Simulation summary

Formula & Symmetry & Case & measured & Functional & Remark & Average volume per atom [Å³ per atom] \\
\hline
alpha-AgGaO$_{2}$ & R$\bar{3}$m & - & AgGaO2 (Pna21): volume = 13.59 Å³/atom (293 K, diffraction) & DFT-LDA & - & 12 \\
Hf3TaWSi3N & P-31m & - & - & DFT (PBEsol) & - & 15 \\
triclinic Ca$_{8}$AlCr$_{7}$F$_{40}$ & P$\bar{1}$ & - & - & r2SCAN+U & - & 14 \\
Sc6SiTe2 & Pnma & - & - & r2SCAN meta-GGA & - & 23 \\
MnNi2Ga & P4/mmm & - & - & MACE-MPA-0 (machine-learned potential) & - & 12 \\
orthorhombic TlGaAl$_{2}$S$_{5}$ & Pna2$_{1}$ & - & - & r2SCAN meta-GGA & - & 24 \\
monoclinic SnGe$_{5}$ & P2$_{1}$/m & - & - & GFN1-xTB (tight binding) & - & 26 \\
tetragonal ZrNb$_{3}$O & P4/nmm & - & - & r2SCAN meta-GGA & - & 16 \\
trigonal CoCu$_{2}$ & P$\bar{3}$m1 & +1.5% biaxial strain in the (0001) plane & - & DFT (PBEsol) & - & 11 \\
orthorhombic HfCoSi & Pnma & +1% biaxial strain in the (010) plane & - & MACE-MPA-0 (machine-learned potential) & - & 15 \\
monoclinic Co$_{3}$Ag$_{3}$Sb$_{4}$ & Pm & - & - & r2SCAN+rVV10 & - & 18 \\
monoclinic SiO$_{2}$ & Cm & - & volume = 18.43 Å³/atom (298 K, diffraction) & r2SCAN meta-GGA & - & 19 \\
trigonal Fe$_{6}$CN$_{2}$ & P$\bar{3}$1m & at 15 GPa & - & SevenNet-0 (machine-learned potential) & - & 9 \\
trigonal BiIn$_{3}$Te$_{2}$ & P3m1 & - & - & r2SCAN+rVV10 & - & 37 \\
monoclinic Nd$_{4}$Mg$_{7}$Ge$_{6}$ & C2/m & - & - & r2SCAN meta-GGA & - & 23 \\
cubic V$_{3}$Cr$_{5}$ & Im$\bar{3}$m & - & - & r2SCAN meta-GGA & - & 12 \\
RbNiUSe3 & Cmcm & - & - & r2SCAN+rVV10 & - & 27 \\
monoclinic RbKZnSn & P2$_{1}$/m & +3.6% biaxial strain in the (001) plane & - & r2SCAN+D3(BJ)-ATM & - & 37 \\
Sr2Bi2O2Se3 & C2/m & - & Sr2Bi2O2Se3 (P21/c): volume = 24.33 Å³/atom (295 K, diffraction) & r2SCAN meta-GGA & - & 25 \\
tetragonal Sr$_{5}$Ga$_{2}$Ge & I4/mcm & - & - & r2SCAN meta-GGA & - & 34 \\
monoclinic Rb$_{2}$Zn$_{3}$O$_{4}$ & C2/c & - & - & r2SCAN meta-GGA & - & 15 \\
monoclinic Nb$_{4}$Rh$_{3}$Pt$_{2}$ & C2/m & - & - & r2SCAN meta-GGA & - & 16 \\
Ni5IrGe2 & Pbam & - & - & r2SCAN meta-GGA & - & 12 \\
monoclinic NpP$_{2}$O$_{6}$F$_{2}$ & C2/m & - & - & r2SCAN+rVV10 & - & 14 \\
rhombohedral In$_{4}$B$_{3}$P$_{6}$Sb & R3m & - & - & PET-OMat-S (machine-learned potential) & - & 21 \\
Sr2Li2HfSe5 & C2/m & - & - & r2SCAN+D3(BJ) & - & 24 \\
Cs6H2BrF3 & C2/m & - & - & r2SCAN+rVV10 & - & 31 \\
monoclinic PbGe$_{2}$Br$_{6}$ & C2/m & - & - & DFT-LDA & doubtful: it relaxed to a cell whose proportions differ from the given one's by over 8% & 35 \\
AuAsTe2 & P4/mmm & - & - & r2SCAN+rVV10 & - & 24 \\
rhombohedral Ga$_{3}$Al$_{4}$As$_{7}$ & R3m & - & - & GFN1-xTB (tight binding) & - & 23 \\
Ba2Sr2Bi2O & I4/mmm & - & - & r2SCAN+rVV10 & - & 34 \\
Zr4RhZn & P4/mmm & - & - & r2SCAN meta-GGA & - & 20 \\